DFT results

When UAuCu4 (F-43m) (+2.4% uniaxial strain along [001]) is calculated with DFT (PBEsol) (remark: not the ground state), the crystal density is 13.15 g/cm³, the avg. NN distance r_NN is 2.588 Å, the d_min(U–first shell) is 2.902 Å, the longest center-to-vertex distance in the U coordination polyhedron is 3.047 Å and the average lateral strain is -0.774 %. We ran r2SCAN meta-GGA on BaHo2PdO5 (#127) and found that its frequency of the strongest IR mode is 608 cm^-1, its IR intensity of the most intense mode is 1377 km/mol, its total IR intensity is 6809 km/mol and its highest polar LO phonon frequency is 713 cm^-1. When Ta0.53Nb0.47O2.5 glass is calculated with r2SCAN+rVV10 (remark: a learned potential made the glass; the cells have voids; this method failed its lab check; its conductivities tend to be low), the AF thermal conductivity at 300 K is 0.623 W/(m·K) and the thermal diffusivity α at 300 K is 0.312 mm²/s. We ran r2SCAN meta-GGA on NbIn5 (#63) (without spin polarization) and found that its formation energy from the elements is -0.04 eV/atom. When Co6ZnGe (P4/mmm) (no spin) is calculated with mTASK, the DOS near E_F (about ±0.2 eV) is 1.564 states/eV per atom. When Ba3LaInO6 (#167) is calculated with r2SCAN meta-GGA, the barium 5p occupation number per atom is 5.9, the occupied Ba 5p band centre relative to the VBM is -10.71 eV, the lanthanum 5d occupation number per atom is 1.3, the occupied La 5d band centre relative to the VBM is -1.88 eV, the lanthanum 4f occupation number per atom is 0.3 and the occupied La 4f band centre relative to the VBM is -0.95 eV. When MgLa2FeO6 (#12) is calculated with r2SCAN meta-GGA (remark: doubtful: the run may have ended in a false, metastable or unconverged electronic or spin state), the d_min(Fe–first shell) is 1.882 Å and the longest center-to-vertex distance in the Fe coordination polyhedron is 1.883 Å. Experimentally, MgSO4 (Pnma) has a volume of 11.30 Å³/atom (4 K, diffraction). When MgSO4 (#31) is calculated with PET-OMAD-S (machine-learned potential), the V/N is 10.8 Å³ per atom. We ran r2SCAN+rVV10 on Fe-site Al (Al_Fe) in PdFeCl4 (#82) (site fraction 1/4) and found that its substitution energy is -2.29 eV. We ran HSE06 hybrid DFT on H on O's site in amorphous Ga2O3 (mean over sites) (remark: this method missed its lab check; a learned potential made the glass; only 1 of 6 sites gave a value) and found that its vertical CTL (0 → -1) vs. VBM is 4.59 eV and its vertical transition level (0 → -1), depth below the conduction band minimum is -0.92 eV. When a sheet of BiSBr (#11) (1-layer-thick film) is calculated with rVV10, the energy of cleavage is 0.28 J m⁻². We ran r2SCAN+U+rVV10 on RbMnICl2 (#11) and found that its energy separation to the next valence band of the same spin is 0.00 eV. When La6Co13Sn (#140) is calculated with r2SCAN meta-GGA, the J_s is 0.64 T and the P(E_F) is -31 %. When MgSn2Se4 (#12) (at 300 kelvin) is calculated with r2SCAN+rVV10, the frequency at which the normalised accumulated lattice thermal conductivity reaches 50% is 31 cm^-1 and the frequency at which the normalised accumulated lattice thermal conductivity reaches 90% is 103 cm^-1. We ran r2SCAN meta-GGA on Ca4Ni2CuC5 (#12) and found that its Re ε_r at 633 nm wavelength is 2.2 and its optical dielectric constant (imaginary part, 633 nm) is 6.8. When YMnInTe3 (#62) is calculated with r2SCAN+rVV10, the nearest-neighbour Mn–Te distance is 2.69 Å, the nearest-neighbour Y–Te distance is 3.07 Å and the nearest-neighbour In–Te distance is 3.46 Å. We ran r2SCAN meta-GGA on Sc3Se2S2 (#12) (remark: without LO-TO splitting) and found that its top zone-centre optical mode is 316 cm^-1. We ran r2SCAN + SOC on YWO4Br (#2) and found that its valence-band spin splitting is 0.00 meV, its valence-band linear Rashba/Dresselhaus spin-splitting coefficient is 0.00 eV Å, its energy separation of the spin-split conduction bands is 0.00 meV and its conduction-band spin-splitting coefficient α is 0.00 eV Å. When a vacancy on the O sublattice (V_O) in pre-perovskite PbTiO3 (#87) (Wyckoff position 8h (0.26, 0.55, 0)) is calculated with r2SCAN with HSE06 band edges, the number of unpaired electrons in the +2 charge state is 0.00, the number of unpaired electrons in the +1 charge state is 1, the number of unpaired electrons in the 0 charge state is 0.00 and the number of unpaired electrons in the -1 charge state is 1. We ran EV93 on YTi2Co3 (P4/mmm) (on the lattice of YHf2Co3) and found that its spin polarisation near the Fermi level is 20.26 % and its largest local magnetic moment (spin contribution) is 1.092 μB. When Sr2UO2N2 (#139) is calculated with r2SCAN meta-GGA, the energy above the convex hull is 30 meV per atom, the E_coh is 5.81 eV/atom, the crystal density is 6.77 g/cm³ and the DFT+SOC formation energy is -2.370 eV/atom. We ran r2SCAN meta-GGA on Zn on Si(110) and found that its γ_int is 0.852 J m⁻². When CaAlSbO (P63mc) is calculated with r2SCAN meta-GGA, the harmonic mean of the directional hole effective masses is 0.299 m_e. We ran r2SCAN+rVV10 with HSE06 band edges on Mg on Li's site in Li2HPO3·H2O (P21/c) (site 4e at 0.19 0.68 0.61, in equilibrium with the phases into which the crystal would decompose) and found that its defect formation energy at mid-gap is 1.14 eV.